Computed values

Calculations on LiOH·3H2O (P1) with r2SCAN+rVV10 yield a volume of 7.2 Å³ per atom.
With HSE06@PBE, we obtain for rock-salt CsH (Fm-3m) a calculated band gap of 3.17 eV. When CsH (Fm-3m) is measured, the band gap is 4.4 eV (at zero pressure).
With DFT-r2SCAN, we obtain for hexagonal BaH2 an energy of formation of -0.62 eV per atom. As measured, BaH2 (Pnma) has a formation enthalpy of -171.2 kJ/mol (298 K).
Calculations on TiNb5C3N3 (Cm, No. 8) with DFT-PBE yield a lattice constant a of 13.65 Å, a lattice constant b of 3.132 Å, a lattice constant c of 6.292 Å, a density of 7.492 g/cm³, a mean distance to the nearest neighbour of 2.175 Å and a β of the conventional cell of 103.3 °.
With PET-OMat-S (machine-learned potential), we obtain for MoTa2C3 (P-3m1) an energy of formation of -0.38 eV per atom.
With DFT-r2SCAN, we obtain for Rb2Ag7 (P-3m1, No. 164) a net moment of 0.00 μB per atom.
Calculations on NaI (Fm-3m, No. 225) with DFT-PBEsol yield a bulk modulus of 17 GPa. In the lab, it shows a bulk modulus of 15.1 GPa (piston volume).
With PET-OMAD-S (machine-learned potential), we obtain for NbW2 (I4/mmm) a lowest optical phonon at the zone centre (negative if imaginary) of 148.4 cm⁻¹.
With DFT-PBEsol, we obtain for MoTiN2 (R3m, No. 160) a density of 6.075 g/cm³, a mean distance to the nearest neighbour of 1.944 Å, a lattice constant a of 3.082 Å, a lattice constant c of 17.13 Å and a mean distance from the Mo site to its 4 nearest neighbours of 2.044 Å.
With DFT-r2SCAN, we obtain for Fe5Pt3 (Cmmm, No. 65) a bulk modulus of 201 GPa.
With r2SCAN+rVV10, we obtain for SrLa2GeSe2 (I4mm, No. 107) a net moment of 0.00 μB per atom.
Calculations on Mg2HgSeTe2 (I-4m2, No. 119) with PET-OMAD-S (machine-learned potential) yield a volume of 31.2 Å³ per atom.
With DFT-PBEsol, we obtain for Nb2HfC (P63/mmc, No. 194) a lowest optical phonon at the zone centre (negative if imaginary) of -58.75 cm⁻¹.
With DFT-PBE, we obtain for rock-salt RbH (Fm-3m) a volume of 27.7 Å³ per atom. When it is measured, the volume is 27.50 Å³/atom (diffraction).
Calculations on AlSb (dopant: Mg, doping density: 10^18/cm³, growth: 800 °C at anion share 0.5) with VASP (PBEsol with hybrid band edges) yield a log10 of the holes per cm³ of 17.91, a log10 of the solubility per cm³ of 19.18 and a supersaturation of -0.461 eV.
With DFT-PBEsol, we obtain for NbRuGe2 (I-4m2) (remark: without LO-TO splitting) a top optical phonon of 280 cm⁻¹.